LaAgSb2 (space group P4/nmm)
functional: r²SCAN+rVV10
energy above hull: 0.0 meV/atom
cohesive energy: 4.11 eV/atom
states at Fermi level: 0.17 per eV per atom
unenhanced Sommerfeld coefficient: 1.56 mJ/(mol K²)
density: 7.70 g/cm³
formation energy with spin-orbit coupling: -0.863 eV/atom
experiment: Sommerfeld coefficient 1.948 mJ/(mol K²) (within the charge-density-wave state, above 1 K, by relaxation calorimetry, on a single crystal)